DFT results

CN₂Ta₃W (space group Imm2) by BEEF-vdW -> electronic DOS in a window of about ±0.2 eV centered on the Fermi energy 0.316 states/eV per atom
TiV4 (space group P42/mnm) by DFT (r2SCAN) -> mean net atomic charge of Ti from Bader analysis 0.73 e, mean net atomic charge of V from Bader analysis -0.18 e
kesterite BeCu₂Se₄Sn, V_Sn by r2SCAN with HSE06 band edges -> unpaired electron count at charge +2 0.00, unpaired electron count at charge +1 1, unpaired electron count at charge 0 0.00, unpaired electron count at charge -2 2, unpaired electron count at charge -3 1
AsCaFeO₅ (space group P2₁2₁2₁) by hybrid DFT (HSE06) -> theoretical energy gap 3.37 eV
FMg₂N (space group I4₁/amd), conduction electrons by HSE06+SOC -> S (900 K, doping 1e+18 cm⁻³) -487 μV K⁻¹, S (900 K, doping 1e+19 cm⁻³) -292 μV K⁻¹, S (900 K, doping 1e+20 cm⁻³) -120 μV K⁻¹
Ca₃GeO₉Si₂ (space group P1̄) by DFT (r2SCAN) -> rigidity modulus 46.7 GPa, elastic modulus 120 GPa, Poisson's ratio σ 0.29, mass per unit volume 3.19 g/cm³, modulus of hydrostatic compression 94.4 GPa, AU 0.75
Ni₂O₅S (space group C2/m) by r2SCAN+U -> hull distance 68 meV/atom, mass per unit volume 3.93 g/cm³
CuMnO₃SSr₂ (space group P4/nmm), dilute P impurity by DFT (r2SCAN) (remark: it replaces Mn; with a chemical potential of -2.03 eV for the replaced atom) -> enthalpy of solution from the pure element -2.12 eV
Cl₆CrCs₂Pb (space group I4/m), Bi_Pb, 1 of 4 replaced by MACE-MPA-0 (machine-learned potential) -> substitutional energy 1.37 eV
Cs₃F₇Ti (space group P4/mbm) by DFT (r2SCAN) -> ε_inf 2.33, ionic dielectric constant 7.83, index of refraction 1.53, double refraction 0.015, sub-bandgap reflectance 0.043, electronic part of the polarisability (αel) 16.3 Å³ per formula unit
Ba5Ag2Zn (space group I4/mcm) by DFT (r2SCAN) -> nearest-neighbour Ag–Ag distance 2.88 Å, shortest Ba–Ag bond length 3.54 Å, shortest Ba–Zn bond length 3.75 Å
C₅H₄NO₃PSn (space group P2₁/c) by r2SCAN+rVV10 -> hull distance 174 meV/atom, cohesion energy 5.18 eV/atom, mass per unit volume 2.48 g/cm³, energy of formation including the spin-orbit interaction -0.628 eV/atom
CoNb₂Ni₃ (space group P6₃/mmc) by DFT (r2SCAN) -> plasma frequency 2.85 eV, root mean square (RMS) electron velocity on the Fermi surface 1.78 ×10⁵ m/s, ρ0 × λ 11.8 ×10⁻¹⁶ Ω m², minimum plasma frequency 2.76 eV, ωp,max 2.90 eV, electrical resistivity times electron mean free path (ρ·λ) for transport along the best axis 11.5 ×10⁻¹⁶ Ω m²
(NH₄)₂SrFe(CN)₆·2H₂O (space group C2/c) by r2SCAN+rVV10 -> atomic volume 10.8 A^3/atom [measured: volume 11.07 Å³/atom (150 K, diffraction)]
2H-elemental silicon, (112̄0) in-plane biaxial strain of +1% by spline MEAM (force field) -> wavenumber of the lowest-lying optical phonon at the Brillouin zone centre (negative if imaginary) 147.2 cm-1
Al₃Cu₇Y₂ (space group P2/m) by DFT (r2SCAN) -> Y 4d projected DOS at the Fermi level (states/eV per Y atom) 0.79, Cu 3d projected DOS at the Fermi level (states/eV per Cu atom) 0.11, Al 3p projected DOS at the Fermi level (states/eV per Al atom) 0.45
TaNb2Mo3 (space group P4/mmm) by DFT (r2SCAN) -> B0 231 GPa
Au₃Cs₃P₂ (space group R3̄m) by DFT (r2SCAN) -> atomic volume 32.6 A^3/atom
La3PuO4Cl4 (space group Pmm2) by DFT (r2SCAN) -> mass per unit volume 6.20 g/cm³
TlGdP4O12 (space group C2/c) by DFT (r2SCAN) -> Gd atomic magnetic moment μ(Gd) 6.89 μ_B
GaMnSn (space group I4mm), +1.5% biaxial strain parallel to (001), zero out-of-plane strain by hybrid DFT (HSE06) -> electronic DOS in a window of about ±0.4 eV centered on the Fermi energy 0.399 states/eV per atom, maximum atom-resolved spin moment 4.495 μ_B, strain energy 3.477 meV/atom, direction-averaged in-plane stress σip (positive for tension) 1.630 GPa
Cd₂Hg₂SeTe₃ (space group Pmm2) by Stillinger-Weber (force field) -> wavenumber of the lowest-lying optical phonon at the Brillouin zone centre (negative if imaginary) 43.09 cm-1
Cr₆P₄U (space group Pmmn) by DFT (r2SCAN) -> mass per unit volume 7.22 g/cm³
Nb3IrB4 (space group Pmmm) by DFT (LDA) -> rigidity modulus 156 GPa, elastic modulus 400 GPa